{"formula": "gold(I) sulfide (Au₂S)", "sg": "Pn3̄m", "xc": "r2SCAN", "lattice constant a [Å]": 5.276, "density [g/cm³]": 9.633, "mean distance to the nearest neighbour [Å]": 2.285, "expt.": "a = 5.021 Å (diffraction), density = 11 g/cm³ (cubic, 298 K)"}
{"formula": "Sc2RuBe", "sg": "P4/mmm", "xc": "r2SCAN", "phonon-limited resistivity at 300 K along the best direction in r2SCAN [μΩ cm]": 17.06, "ratio of the highest to the lowest resistivity by direction in r2SCAN": 1, "phonon-limited resistivity at 77 K by Ziman's formula in r2SCAN [μΩ cm]": 2.06, "rise of the phonon-limited resistivity with temperature at 300 K in r2SCAN [% per K]": 0.388, "Drude lifetime of the electrons at 300 K in r2SCAN [fs]": 9.3, "plasma energy in r2SCAN [eV]": 5.55}
{"formula": "Lu₆MgNi₂ intermetallic", "sg": "Immm", "xc": "r2SCAN", "magnetic moment [μB per atom]": 0.00}
{"formula": "M'-gadolinium tantalate", "xc": "r2SCAN", "bulk modulus [GPa]": 159}
{"formula": "niobium (Nb)", "sg": "Im3̄m", "case": "P = 3 GPa", "xc": "PBE", "theoretical band gap [eV]": 0.00, "expt.": "Nb (Im-3m) at ambient pressure: band gap = 0 eV (a metal, no gap)"}
{"formula": "TiAl3-type InPd3", "sg": "I4/mmm", "xc": "PBEsol", "remark": "without LO-TO splitting", "highest zone-center phonon [cm⁻¹]": 207}
{"formula": "Zr₃Pb intermetallic", "sg": "Cmcm", "xc": "PBEsol", "density [g/cm³]": 9.03, "states at Fermi level [per eV per atom]": 0.73}
{"formula": "AlSeCl", "sg": "Pnma", "case": "gap: HSE06", "xc": "the Bethe-Salpeter equation (on r²SCAN's bands, from HSE06's gap)", "photon energy of the first bright exciton (counted from HSE06's gap) [eV]": 4.47}
{"formula": "ZrSnSe3", "sg": "P21/m", "xc": "rev-vdW-DF2", "formation energy [eV per atom]": -0.98}
{"formula": "K₂NaInAs₂ (potassium sodium indium arsenide)", "sg": "Ibam", "xc": "PBE", "density [g/cm³]": 3.34, "energy above competing phases [meV/atom]": -43, "cohesive energy [eV/atom]": 2.35, "expt.": "K2NaInAs2 (orthorhombic): density = 3.461 g/cm³ (calculated from X-ray cell)"}
{"formula": "CaMnZnP2", "sg": "P3m1", "xc": "r2SCAN", "hole mass in the heaviest direction [mₑ]": 1.00, "holes' distance to the next band at their edge [eV]": 0.22, "electrons' least distance to the next band, among the states near their edge [eV]": 0.19, "holes' least distance to the next band, among the states near their edge [eV]": 0.15}
{"formula": "α-Sn", "sg": "Fd-3m", "case": "-2% uniaxial strain along [111]", "xc": "PBEsol", "remark": "without LO-TO splitting", "highest zone-center phonon [cm⁻¹]": 186, "expt.": "Sn (diamond cubic (alpha-Sn), Fd-3m): highest zone-centre phonon = 198 cm⁻¹ (film, 300 K, Raman spectroscopy)"}
{"formula": "PbSi₃O₈", "sg": "Cmmm", "xc": "HSE06", "theoretical smallest direct gap [eV]": 3.244}
{"formula": "In₃Ga₃Se₂Te₄", "sg": "Cm", "case": "freestanding sheet, 2 monolayers", "xc": "PET-OMat-S+D3(BJ) (machine-learned potential)", "cleavage energy [J/m²]": 0.29}
{"formula": "BaOs₂P₂ (barium osmium phosphide)", "sg": "I4/mmm", "xc": "optB86b-vdW", "formation energy [eV per atom]": -0.69}
{"formula": "Nb3Ni", "sg": "Pm-3m", "xc": "PBEsol", "density [g/cm³]": 8.834, "mean distance to the nearest neighbour [Å]": 2.820, "lattice constant a [Å]": 3.988, "mean distance from the Nb site to its 12 nearest neighbours [Å]": 2.820, "expt.": "a = 4.11 Å (L1_2, metastable phase)"}
{"formula": "Ti₅Ni₇Rh₂In₅ intermetallic", "sg": "C2", "case": "treated as non-magnetic", "xc": "r2SCAN", "volume [Å³ per atom]": 14.9}
{"formula": "InGaN2", "sg": "P-4m2", "case": "Sn substituting for In, under -0.5% of biaxial strain in the (001) plane (on the ordered crystal's own axes), 1 in 8", "xc": "PBEsol", "lattice constant a [Å]": 3.320, "lattice constant c [Å]": 4.826, "mean distance from the doped site to its 4 nearest neighbours [Å]": 2.085, "change in volume per atom [%]": 0.337}
{"formula": "Ge₂CO₂", "sg": "I4̄m2", "case": "freestanding sheet, layer number N = 1", "xc": "PBE+D3(BJ)", "cleavage energy [J/m²]": 0.37}
{"formula": "Pt₂AgSi (platinum silver silicide)", "sg": "Cmcm", "xc": "r2SCAN", "volume [Å³ per atom]": 15.6}
{"formula": "K₂AgBi intermetallic", "sg": "P6₃/mmc", "xc": "r²SCAN+rVV10", "formation energy [eV per atom]": -0.33}
{"formula": "InAlP₂ (indium aluminum phosphide)", "sg": "P3m1", "xc": "rSCAN", "volume [Å³ per atom]": 22.9}
{"formula": "Li₉B₁₈P", "sg": "Amm2", "xc": "r2SCAN", "volume [Å³ per atom]": 9.0}
{"formula": "half-Heusler LiMgAs", "case": "P = 20 GPa", "xc": "LDA+SOC", "volume [Å³ per atom]": 14.8}